{"compound": "Ir₅RhSn₈", "space_group": "P1", "method": "SevenNet-0 (machine-learned potential)", "mean atomic volume [Å³/atom]": 20.5}
{"compound": "RbFeTeO6", "space_group": "P312", "method": "r2SCAN+U", "mean atomic volume [Å³/atom]": 15.7}
{"compound": "KLi₃Pa₂S₆", "space_group": "C2/m", "method": "DFT-r2SCAN", "mean atomic volume [Å³/atom]": 24.4}
{"compound": "Sr₃BeN₂O", "space_group": "P4/mmm", "method": "DFT-r2SCAN", "mean atomic volume [Å³/atom]": 17.3}
{"compound": "Dy₃CuSiS₇", "space_group": "P6₃", "method": "DFT-r2SCAN", "mean atomic volume [Å³/atom]": 20.0}
{"compound": "Sc₄MgAgAl₂", "space_group": "R3̄m", "method": "DFT-r2SCAN", "mean atomic volume [Å³/atom]": 20.4}
{"compound": "MoIrCo2", "space_group": "Ama2", "method": "BEEF-vdW", "remark": "doubtful", "mean atomic volume [Å³/atom]": 12.9}
{"compound": "CsZnAs", "space_group": "P4/nmm", "method": "BEEF-vdW", "mean atomic volume [Å³/atom]": 30.9}
{"compound": "beta-MoB2", "space_group": "R-3m", "expt.": "MoB2 (P6/mmm): volume = 8.14 Å³/atom (diffraction)", "method": "DFT-r2SCAN", "mean atomic volume [Å³/atom]": 9.1}
{"compound": "La₂Ni₄AgP₃", "space_group": "P4̄m2", "method": "DFT-r2SCAN", "mean atomic volume [Å³/atom]": 16.0}
{"compound": "ZnSnP₂", "space_group": "R3m", "method": "PET-MAD-S 1.6 (machine-learned potential)", "mean atomic volume [Å³/atom]": 22.7}
{"compound": "TiCr2", "space_group": "Fd-3m", "system": "at 16 GPa", "expt.": "TiCr2 (P63/mmc) at ambient pressure: volume = 14.05 Å³/atom (diffraction)", "method": "DFT-PBEsol", "mean atomic volume [Å³/atom]": 12.2}